DFT results

crystal  symmetry  theory  result  lab value
AgCu2Ga  P-6m2  PET-OMAD-S (machine-learned potential)  softest optical mode frequency at q = 0 (negative if unstable) 69.24 cm-1; average linear thermal expansion coefficient at 300 K 19.78 ppm/°C; CTE perpendicular to c at 300 K 16.02 ppm/°C; c-axis coefficient of thermal expansion (CTE) at 300 K 27.32 ppm/°C; Grüneisen parameter at 300 K 2.463; constant-pressure heat capacity at 300 K 100.24 J/(mol K)  -
Al4As3Bi  P-43m, no. 215  PBEsol  softest optical mode frequency at q = 0 (negative if unstable) 64.01 cm-1; average linear thermal expansion coefficient at 300 K 4.309 ppm/°C; Grüneisen parameter at 300 K 0.545; constant-pressure heat capacity at 300 K 180.00 J/(mol K); entropy at 298.15 K 245.44 J/(mol K)  -
GaAl4As2Bi3  I-4m2  PBEsol  softest optical mode frequency at q = 0 (negative if unstable) 28.76 cm-1; average linear thermal expansion coefficient at 300 K 3.374 ppm/°C; Grüneisen parameter at 300 K 0.382; constant-pressure heat capacity at 300 K 230.9 J/(mol K); entropy at 298.15 K 369.5 J/(mol K)  -
MgBe2P2  P-3m1, no. 164  PBEsol  softest optical mode frequency at q = 0 (negative if unstable) 161.8 cm-1; average linear thermal expansion coefficient at 300 K 10.61 ppm/°C; CTE perpendicular to c at 300 K 9.191 ppm/°C; c-axis coefficient of thermal expansion (CTE) at 300 K 13.45 ppm/°C; Grüneisen parameter at 300 K 1.259; constant-pressure heat capacity at 300 K 100.80 J/(mol K)  -
Ba2GaTaO6  Fm-3m  PBEsol  softest optical mode frequency at q = 0 (negative if unstable) 126.1 cm-1; ⟨ε_∞⟩ 4.889; average linear thermal expansion coefficient at 300 K 8.806 ppm/°C; Grüneisen parameter at 300 K 1.714; constant-pressure heat capacity at 300 K 206.7 J/(mol K); entropy at 298.15 K 227.3 J/(mol K)  -
ordered Mg2Si0.5Ge0.5  R-3m, no. 166  PET-OMAD-S (machine-learned potential)  softest optical mode frequency at q = 0 (negative if unstable) 97.63 cm-1; average linear thermal expansion coefficient at 300 K 15.43 ppm/°C; CTE perpendicular to c at 300 K 15.46 ppm/°C; c-axis coefficient of thermal expansion (CTE) at 300 K 15.38 ppm/°C; Grüneisen parameter at 300 K 1.310; constant-pressure heat capacity at 300 K 69.90 J/(mol K)  -
YSc2Al3N6  P3m1, no. 156  PET-OMAD-S (machine-learned potential)  softest optical mode frequency at q = 0 (negative if unstable) 102.7 cm-1; average linear thermal expansion coefficient at 300 K 9.332 ppm/°C; Grüneisen parameter at 300 K 1.969; constant-pressure heat capacity at 300 K 228.2 J/(mol K); entropy at 298.15 K 192.8 J/(mol K)  -
HfRuAl2  F-43m, no. 216  r2SCAN  softest optical mode frequency at q = 0 (negative if unstable) 157.6 cm-1; average linear thermal expansion coefficient at 300 K 9.291 ppm/°C; Grüneisen parameter at 300 K 1.958; constant-pressure heat capacity at 300 K 91.56 J/(mol K); entropy at 298.15 K 113.36 J/(mol K)  -
Ti2TaBi  P4/mmm, no. 123  PET-OMAD-S (machine-learned potential)  softest optical mode frequency at q = 0 (negative if unstable) 97.29 cm-1; average linear thermal expansion coefficient at 300 K 11.92 ppm/°C; CTE perpendicular to c at 300 K 6.558 ppm/°C; c-axis coefficient of thermal expansion (CTE) at 300 K 22.66 ppm/°C; Grüneisen parameter at 300 K 1.902; constant-pressure heat capacity at 300 K 97.04 J/(mol K)  -
VRhSn  F-43m, no. 216  PET-OMAD-S (machine-learned potential)  softest optical mode frequency at q = 0 (negative if unstable) 209.1 cm-1; average linear thermal expansion coefficient at 300 K 7.957 ppm/°C; Grüneisen parameter at 300 K 1.751; constant-pressure heat capacity at 300 K 70.47 J/(mol K); entropy at 298.15 K 93.30 J/(mol K)  -
hcp Ca  P63/mmc, no. 194  r2SCAN  softest optical mode frequency at q = 0 (negative if unstable) 70.49 cm-1; average linear thermal expansion coefficient at 300 K 17.95 ppm/°C; CTE perpendicular to c at 300 K 18.34 ppm/°C; c-axis coefficient of thermal expansion (CTE) at 300 K 17.19 ppm/°C; Grüneisen parameter at 300 K 0.992; constant-pressure heat capacity at 300 K 25.54 J/(mol K)  Ca (Fm-3m): linear thermal expansion coefficient 22.3 10⁻⁶/K (298 K, CRC Handbook value), linear thermal expansion coefficient 22 10⁻⁶/K (below 300 C), Grüneisen parameter 1.1 (298 K, approximate), heat capacity 25 J/(mol K) (273 to 373 K, mean over range); Ca (fcc, Fm-3m): linear thermal expansion coefficient 22 10⁻⁶/K (298 K)
Sr2Ir  Fm-3m  LDA  softest optical mode frequency at q = 0 (negative if unstable) 112.9 cm-1; average linear thermal expansion coefficient at 300 K 13.18 ppm/°C; Grüneisen parameter at 300 K 1.327; constant-pressure heat capacity at 300 K 76.08 J/(mol K); entropy at 298.15 K 139.23 J/(mol K)  -